{"compound": "Bi2Pb2KRb", "space_group": "Imm2", "method": "r2SCAN+rVV10", "colour parameter L*": 89, "CIELAB a* (+ red, − green)": 0.00, "CIELAB b*": 3, "chroma in the CIE L*a*b* colour space": 4}
{"compound": "α-quartz GeO2", "space_group": "P3121", "system": "Cl on O's site", "method": "HSE06", "charge-state transition level (+1/-1) referenced to the VBM [eV]": 4.57, "charge-state transition level (+1/-1) under the CBM [eV]": 1.02}
{"compound": "hexagonal La2O3", "space_group": "P-3m1", "system": "C on O's site", "method": "HSE06", "remark": "the host may rearrange around C_O(+2)", "metastable charge-state transition level (+3/+2) referenced to the VBM [eV]": 2.59, "metastable charge-state transition level (+3/+2) under the CBM [eV]": 2.72, "metastable charge-state transition level (+2/+1) referenced to the VBM [eV]": 3.01, "metastable charge-state transition level (+2/+1) under the CBM [eV]": 2.29}
{"compound": "YNaGeCl6", "space_group": "P-31c", "method": "HSE06", "calculated band gap E_g [eV]": 5.19}
{"compound": "PaCaRb2Te4", "space_group": "P2/m", "method": "r2SCAN+rVV10", "minimum Pa–Te interatomic distance [Å]": 3.07, "minimum Ca–Te interatomic distance [Å]": 3.19, "minimum Rb–Te interatomic distance [Å]": 3.58}
{"compound": "zinc blende AlP", "space_group": "F-43m", "method": "MS2", "effective isotropic shear modulus μ [GPa]": 52.7, "Young's modulus (isotropic average) [GPa]": 133, "isotropic Poisson's ratio": 0.260, "elastic stiffness c11 [GPa]": 140, "elastic stiffness c12 [GPa]": 68.2, "elastic stiffness c13 [GPa]": 68.2}
{"compound": "ScCeS3", "space_group": "Cmcm", "method": "r2SCAN", "Ce atomic magnetic moment μ(Ce) [μB]": 0.96}
{"compound": "La8PSe4S3", "space_group": "R-3m", "method": "r2SCAN+rVV10", "Re ε_r at 633 nm wavelength": -1.1, "ε_2 at 633 nm": 1.9}
{"compound": "Al2Y4O9", "space_group": "P21/c", "system": "vacant oxygen site (Va(O)), site 4e at 0.08 0.51 0.39", "method": "HSE06", "remark": "further charges may be stable", "charge-state transition level (+2/+1) referenced to the VBM [eV]": 3.57, "charge-state transition level (+2/+1) under the CBM [eV]": 2.46, "charge-state transition level (+1/0) referenced to the VBM [eV]": 4.53, "charge-state transition level (+1/0) under the CBM [eV]": 1.50}
{"compound": "chalcopyrite CdGeAs2", "space_group": "I-42d", "method": "SCAN", "atomic volume [A^3/atom]": 25.2}
{"compound": "NaKRb2Cl4", "space_group": "Imma", "method": "HSE06", "calculated band gap E_g [eV]": 6.28}
{"compound": "SbSeCl", "space_group": "R-3m", "system": "sheet, 5 layers", "method": "r2SCAN+D3(BJ)", "directionally averaged hole effective mass (harmonic mean) [m₀]": 1.020}
{"compound": "GePb2C2Sn", "space_group": "I-4m2", "method": "HISS", "remark": "without LO-TO splitting", "highest optical phonon frequency at Γ [cm-1]": 622}
{"compound": "ZnTe", "system": "-1.5% biaxial strain in the (001) plane", "method": "PBEsol", "lowest zone-center optical phonon frequency (negative if imaginary) [cm-1]": 184.6, "mean phonon thermal conductivity κ_ph at a temperature of 300 K [W m-1 K-1]": 21.75, "κ_ph(300 K) perpendicular to the c axis [W m-1 K-1]": 21.59, "lattice thermal conductivity in the c direction at 300 K [W m-1 K-1]": 22.09, "isotopically pure lattice thermal conductivity κ_pure at 300 K, averaged over x, y and z [W m-1 K-1]": 22.99, "observed": "unstrained ZnTe (F-43m): thermal conductivity = 18 W/(m K) (300 K), thermal conductivity = 0.18 W/(cm K) (300 K, lattice part)"}
{"compound": "MgO", "system": "scandium substituting for magnesium next to sodium substituting for magnesium (Sc(Mg)–Na(Mg))", "method": "r2SCAN", "association energy ((Na(Mg)–Sc(Mg))[0] from Na(Mg)[-1] + Sc(Mg)[+1], > 0 is attractive) [eV]": 0.52}
{"compound": "WHoB4", "space_group": "Pbam", "method": "r2SCAN", "one-dimensional rms displacement of Ho atoms at 0 K [Å]": 0.028, "one-dimensional rms displacement of W atoms at 0 K [Å]": 0.024, "one-dimensional rms displacement of B atoms at 0 K [Å]": 0.052}
{"compound": "Sn2In3PtBa3", "space_group": "P-62m", "method": "r2SCAN", "imaginary part of the interband dielectric function at 3 eV": 11, "imaginary part of the interband dielectric function at 5 eV": 5.4}
{"compound": "SrSb2F12", "space_group": "P-1", "method": "HSE06", "high-frequency dielectric constant": 2.16, "optical refractive index": 1.47, "birefringence": 0.022, "normal-incidence reflectance below the band gap": 0.036, "clamped-ion polarisability [Å³ per formula unit]": 13.0}
{"compound": "Ba4Ag2O", "space_group": "I4/mmm", "method": "r2SCAN", "mean net atomic charge of Ba from Bader analysis [e]": 1.15, "mean net atomic charge of Ag from Bader analysis [e]": -1.55, "mean net atomic charge of O from Bader analysis [e]": -1.50}
{"compound": "Ni3Fe", "space_group": "P63/mmc", "system": "(0001) surface, 8.0 Å film", "method": "SCAN+rVV10", "calculated band gap E_g [eV]": 0.00}
{"compound": "InGa3As2Sb2", "space_group": "R3m", "system": "+3% biaxial strain in the (11-20) plane, other dimensions held", "method": "PET-OMat-S (machine-learned potential)", "strain energy [meV/atom]": 16.63, "mean in-plane stress (negative in compression) [GPa]": 2.923}
{"compound": "Lu3CAs", "space_group": "Cmcm", "system": "on the lattice of Sc3CAs", "method": "BEEF-vdW", "average DOS within approximately ±0.2 eV of the Fermi level [states/eV per atom]": 0.709}
{"compound": "InCdAsS", "space_group": "R3m", "method": "PET-OMAD-S (machine-learned potential)", "bulk modulus B [GPa]": 56}
{"compound": "BiIn4As2Sb", "space_group": "P-4m2", "method": "r2SCAN", "heat of formation [eV/atom]": -0.24}
{"compound": "Al2Sc6N", "space_group": "Fm-3m", "method": "r2SCAN", "minimum Sc–N interatomic distance [Å]": 2.18, "minimum Sc–Al interatomic distance [Å]": 3.14}
{"compound": "Cs3Rb3SrI8", "space_group": "R-3m", "method": "r2SCAN+rVV10", "formation energy relative to the convex hull [meV/atom]": 30, "crystal binding energy relative to isolated atoms [eV/atom]": 3.00, "mass per unit volume [g/cm³]": 3.55, "energy of formation including the spin-orbit interaction [eV/atom]": -1.756}
{"compound": "Sr2AlNbO6", "space_group": "Fm-3m", "method": "r2SCAN0", "calculated smallest direct gap [eV]": 5.73, "calculated band gap including spin-orbit coupling [eV]": 5.69, "mass per unit volume [g/cm³]": 5.61, "E_compound − E_competing phases [meV/atom]": -51}
{"compound": "C13H9N3O6S2", "space_group": "P-1", "method": "r2SCAN+rVV10", "C 2p electron count per atom (filled states)": 2.7, "barycentre of the filled part of the C 2p band referenced to the valence band edge E_v [eV]": -5.01, "H 1s electron count per atom (filled states)": 0.6, "barycentre of the filled part of the H 1s band referenced to the valence band edge E_v [eV]": -5.85, "O 2p electron count per atom (filled states)": 4.3, "barycentre of the filled part of the O 2p band referenced to the valence band edge E_v [eV]": -4.09}
{"compound": "Ru3NiCr", "space_group": "P21/m", "method": "r2SCAN", "minimum Ni–Ru interatomic distance [Å]": 2.54, "shortest Ru–Ru distance [Å]": 2.57, "minimum Cr–Ru interatomic distance [Å]": 2.58}
{"compound": "Ni4MgSc3", "space_group": "R-3m", "method": "r2SCAN", "Sc 3d electron count per atom (filled states)": 2.0, "E_F-referenced center of mass of the occupied Sc 3d partial DOS [eV]": -2.16, "Ni 3d electron count per atom (filled states)": 8.9, "E_F-referenced center of mass of the occupied Ni 3d partial DOS [eV]": -1.98}
{"compound": "HfS3/MoS2 bilayer", "method": "r2SCAN+rVV10", "E_bind [meV Å⁻²]": 17.93, "vdW gap width [Å]": 3.351, "interface dipole Δ [eV]": -0.069}
{"compound": "ThCr2Si2-type PrNi2As2", "space_group": "I4/mmm", "method": "r2SCAN", "DOS at the Fermi level [per eV per atom]": 0.39}